First-principles data

La2MgN2Cl2 [I4/mmm] | r2SCAN shifted to the HSE06 gap | static refractive index n(0) 2.32 | electronic part of the relative permittivity (εel) 5.38 | real part of the complex refractive index at 589 nm 2.45 | zero-frequency electronic birefringence Δn(0) 0.077 | 589 nm birefringence 0.073 | photon energy at which the direct absorption coefficient reaches 1 μm⁻¹ 2.71 eV
Zn2RhF8 [No. 12] | r2SCAN shifted to the HSE06 gap | static refractive index n(0) 1.76 | electronic part of the relative permittivity (εel) 3.09 | real part of the complex refractive index at 589 nm 1.89 | zero-frequency electronic birefringence Δn(0) 0.145 | 589 nm birefringence 0.169 | photon energy at which the direct absorption coefficient reaches 1 μm⁻¹ 2.32 eV
TlAgFe2Cl8 [No. 148] | r2SCAN+U+rVV10 shifted to the HSE06 gap | static refractive index n(0) 1.98 | electronic part of the relative permittivity (εel) 3.93 | real part of the complex refractive index at 589 nm 2.10 | zero-frequency electronic birefringence Δn(0) 0.022 | 589 nm birefringence 0.051 | Abbe number Vd 7.2
Cs2PuO2Cl4 [C2/m] | r2SCAN+rVV10 shifted to the HSE06 gap | static refractive index n(0) 1.76 | electronic part of the relative permittivity (εel) 3.09 | real part of the complex refractive index at 589 nm 1.80 | zero-frequency electronic birefringence Δn(0) 0.021 | 589 nm birefringence 0.038 | Abbe number Vd 19
sulvanite Cu3NbSe4 [P-43m] | r2SCAN shifted to the HSE06 gap | static refractive index n(0) 2.69 | electronic part of the relative permittivity (εel) 7.25 | real part of the complex refractive index at 589 nm 2.98 | photon energy at which the direct absorption coefficient reaches 1 μm⁻¹ 2.79 eV | calculated optical absorption onset relative to Eg 0.59 eV | photon energy at which the direct absorption coefficient reaches 10 μm⁻¹ 2.97 eV
rocksalt chromium mononitride [No. 225] | r2SCAN shifted to the HSE06 gap | static refractive index n(0) 3.62 | electronic part of the relative permittivity (εel) 13.1 | real part of the complex refractive index at 589 nm 4.79 | photon energy at which the direct absorption coefficient reaches 1 μm⁻¹ 1.91 eV | calculated optical absorption onset relative to Eg 0.44 eV | photon energy at which the direct absorption coefficient reaches 10 μm⁻¹ 2.11 eV; vs measured: CrN (Fm-3m): refractive index 1.6 (film, at 248 nm), electronic permittivity 15 (film, 300 K, far-infrared ellipsometry)
Lu3AlO6 [R-3] | r2SCAN shifted to the HSE06 gap | static refractive index n(0) 1.90 | electronic part of the relative permittivity (εel) 3.61 | real part of the complex refractive index at 589 nm 1.92 | zero-frequency electronic birefringence Δn(0) 0.006 | 589 nm birefringence 0.006 | Abbe number Vd 55
CaCr2F10 [No. 5] | r2SCAN+U shifted to the HSE06 gap | static refractive index n(0) 1.55 | electronic part of the relative permittivity (εel) 2.40 | real part of the complex refractive index at 589 nm 1.57 | zero-frequency electronic birefringence Δn(0) 0.163 | 589 nm birefringence 0.181 | Abbe number Vd 32
CsCaYF6 [No. 74] | r2SCAN shifted to the HSE06 gap | static refractive index n(0) 1.40 | electronic part of the relative permittivity (εel) 1.95 | real part of the complex refractive index at 589 nm 1.40 | zero-frequency electronic birefringence Δn(0) 0.012 | 589 nm birefringence 0.012 | Abbe number Vd 87
K4Dy3PuS8 [No. 166] | r2SCAN+rVV10 shifted to the HSE06 gap | static refractive index n(0) 2.12 | electronic part of the relative permittivity (εel) 4.47 | real part of the complex refractive index at 589 nm 2.21 | zero-frequency electronic birefringence Δn(0) 0.134 | 589 nm birefringence 0.184 | photon energy at which the direct absorption coefficient reaches 1 μm⁻¹ 2.67 eV
AgCl2F2 [No. 127] | r2SCAN+rVV10 shifted to the HSE06 gap | static refractive index n(0) 2.24 | electronic part of the relative permittivity (εel) 5.03 | real part of the complex refractive index at 589 nm 2.94 | zero-frequency electronic birefringence Δn(0) 0.926 | 589 nm birefringence 1.813 | photon energy at which the direct absorption coefficient reaches 1 μm⁻¹ 2.40 eV
SrCaLaSbO6 [No. 7] | r2SCAN shifted to the HSE06 gap | static refractive index n(0) 1.90 | electronic part of the relative permittivity (εel) 3.60 | real part of the complex refractive index at 589 nm 1.92 | zero-frequency electronic birefringence Δn(0) 0.022 | 589 nm birefringence 0.023 | Abbe number Vd 46
FrTiCl3 [C2/m] | r2SCAN+U+rVV10 shifted to the HSE06 gap | static refractive index n(0) 1.81 | electronic part of the relative permittivity (εel) 3.29 | real part of the complex refractive index at 589 nm 1.88 | zero-frequency electronic birefringence Δn(0) 0.115 | 589 nm birefringence 0.227 | photon energy at which the direct absorption coefficient reaches 1 μm⁻¹ 2.70 eV
BFO [No. 6] | r2SCAN+U shifted to the HSE06 gap | static refractive index n(0) 2.33 | electronic part of the relative permittivity (εel) 5.44 | real part of the complex refractive index at 589 nm 2.44 | zero-frequency electronic birefringence Δn(0) 0.133 | 589 nm birefringence 0.164 | Abbe number Vd 16; vs measured: BiFeO3 (R3c): refractive index 2.91 (at 1550 nm, 298 K, polycrystalline film, spectroscopic ellipsometry); BiFeO3 (R3c): size of the birefringence 0.34 (at 550 nm, optically negative, 297 K, retardation measured on an oblique cut)
C4H10CuN12 [No. 14] | r2SCAN+rVV10 shifted to the HSE06 gap | static refractive index n(0) 1.75 | electronic part of the relative permittivity (εel) 3.06 | real part of the complex refractive index at 589 nm 1.78 | zero-frequency electronic birefringence Δn(0) 0.241 | 589 nm birefringence 0.253 | Abbe number Vd 35
RbNa3Pa4O12 [Im-3] | r2SCAN shifted to the HSE06 gap+SOC | static refractive index n(0) 1.93 | electronic part of the relative permittivity (εel) 3.74 | real part of the complex refractive index at 589 nm 1.97 | Abbe number Vd 36 | photon energy at which the direct absorption coefficient reaches 1 μm⁻¹ 5.01 eV | calculated optical absorption onset relative to Eg 0.60 eV